When NaLiCuH₃ (space group P2₁/m) is calculated with r²SCAN, the dNN(Cu–H) is 1.59 Å, the dNN(Li–H) is 1.90 Å and the dNN(Na–H) is 2.26 Å.
When P63/mmc BN(0001) on F-43m ScNiSb(110), fit 2 is calculated with r²SCAN+rVV10 with HSE06 band edges, the valence-band offset (film minus the substrate) is -3.47 eV and the conduction-band offset (film minus the substrate) is 1.68 eV.
When C₁₉H₁₆O₂ (space group P1̄) is calculated with r²SCAN+rVV10, the Pugh ratio (K/G) is 2.52, the compressional wave velocity is 3.75 km/s, the transverse elastic wave velocity vt is 1.91 km/s, the average elastic wave velocity vm is 2.14 km/s, the T_Debye is 304 K and the minimum phonon thermal conductivity is 0.96 W/m·K.
We ran r²SCAN+rVV10 on K₂Ca₂SbP (space group P4mm) and found that its me* is 0.80 mₑ.
We ran r²SCAN+rVV10 on C11H11Br2NO5 (space group P-1) and found that its formation energy relative to the convex hull is 393 meV atom⁻¹, its cohesive energy is 4.64 eV per atom and its crystal density is 2.05 g/cm^3.
When Pb₃Sb₂O₈ (space group C2/m) (biaxially strained by +3% in the (001) plane) is calculated with GLLB-SC, the theoretical minimum direct energy gap is 3.737 eV.
We ran r²SCAN+SOC on NbVMo₂ (space group Imm2) and found that its volume per atom is 16 A^3/atom.
When Ba₂SnPbO₆ (space group C2/m) is calculated with r²SCAN (remark: doubtful), the static relative permittivity is 22.
When MnFeOTe (space group P2₁/m) is calculated with r²SCAN, the max. phonon frequency is 546 1/cm, the first moment of the normalized phonon density of states is 214 1/cm, the Debye temperature from the mean phonon frequency is 410 K, the largest frequency gap in the phonon band structure is 122 1/cm, the zero-point energy is 39.8 meV atom⁻¹ and the constant-volume specific heat capacity at 298 K is 0.349 J/g·K.
We ran r²SCAN with spin–orbit coupling on hole transport in SrYAgSeS₂ (space group Cmcm) and found that its S (900 K, doping 1e+18 cm⁻³) is 706 μV/K, its S (900 K, doping 1e+19 cm⁻³) is 508 μV/K, its S (900 K, doping 1e+20 cm⁻³) is 313 μV/K and its S (900 K, doping 1e+21 cm⁻³) is 131 μV/K.
We ran HSE on RbAlF₄(001) surface (space group P4/mbm) (top layer a half-occupied layer of Rb, then F, from the bulk band edges) and found that its surface IP is 7.4 eV.
We ran r²SCAN on Sr₃RuO₆ (space group R3̄) and found that its vibrational free energy at 50 K is 54 meV atom⁻¹, its vibrational free energy at 100 K is 52 meV atom⁻¹, its vibrational free energy at 200 K is 41 meV atom⁻¹, its vibrational free energy at 298 K is 21 meV atom⁻¹, its vibrational free energy at 600 K is -78 meV atom⁻¹ and its vibrational free energy at 1000 K is -267 meV atom⁻¹.
When Zr on the Y site (Zr_Y) in BaY₂Si₂O₇F₂ (space group P1̄) (Wyck. 2i, x/a = 0.17, y/b = 0.2, z/c = 0.62) is calculated with r²SCAN with HSE06 band edges, the PL band width W(300 K) for hole capture by the 0 state is 0.75 eV.
We ran r²SCAN on In₃Al₃NP₅ (space group P3m1) and found that its lattice constant a is 3.916 Å, its c-axis lattice parameter is 19.26 Å, its crystal density is 3.858 g/cm^3, its mean nearest-neighbour (NN) spacing is 2.340 Å, its minimum distance from P to its nearest neighbors is 2.351 Å and its maximum distance from P to its first-shell neighbors is 2.567 Å.
We ran r²SCAN+U on CsCrW₂O₈ (space group P3̄m1) and found that its average spin moment per Cr atom including induced moments is 3 Bohr magnetons.
We ran r²SCAN on Ni2NbSn (space group Fm-3m) and found that its volume per atom is 15 A^3/atom. In experiments on it, the volume is 14.58 Å³/atom (diffraction).
When ZrRu₃B (space group Pm3̄m) is calculated with HISS+SOC, the density of states within about 0.2 eV of the Fermi energy is 0.240 states/eV per atom, the GH is 184.9 GPa, the polycrystalline Young's modulus (Hill) is 454.8 GPa, the stiffness matrix element C11 is 583.5 GPa, the stiffness matrix element C12 is 128.6 GPa and the stiffness matrix element C44 is 161.0 GPa.
When amorphous Ge₅₀As₁₄Te₂₆Se₁₀ is calculated with r²SCAN+rVV10 (remark: a learned potential made the glass), the volumetric mass density is 5.23 g/cm^3.
When Ho5Co2Bi (space group I4/mcm) is calculated with r²SCAN, the total magnetization excluding 4f moments is 0.00 μB per formula unit.
When Cs₂TeOF₄ (space group Cmcm) is calculated with HSE, the theoretical smallest valence-to-conduction band separation at the same k-point is 6.74 eV.
When TaFeCoGa (space group F4̄3m) is calculated with r²SCAN, the volume per atom is 13 A^3/atom.
When a film of hexagonal Sm(0001) on hexagonal Mn₅Ge₃(0001) is calculated with r²SCAN+rVV10, the separation work is 2.63 J/m², the shortest film–substrate distance is 2.86 Å and the work function of the film minus that of the substrate is -0.32 eV.
When tetragonal ZnSnP₂(101) on tetragonal AgInS₂(101), fit 2 is calculated with HSE (remark: this method missed its lab check), the valence-band offset (film minus the substrate) is 0.57 eV and the conduction-band offset (film minus the substrate) is 0.84 eV.
We ran r²SCAN+U+rVV10 on FeBr₃ (space group R3̄) and found that its elastic stiffness C15 is -1.0 GPa.